DFT results

Q: What does HSE06 hybrid DFT give for orthorhombic cadmium(II) chloride (space group Pnnm, #58)?
A: The calculated Eg^dir is 4.27 eV.
Experimentally, CdCl2 (R-3m) has a band gap of 6.4 eV (single crystal, near-normal-incidence reflectance).

Task: estimate the DFT (PBEsol) result for ZrWN (space group P4/nmm).
Answer: compression modulus 182 GPa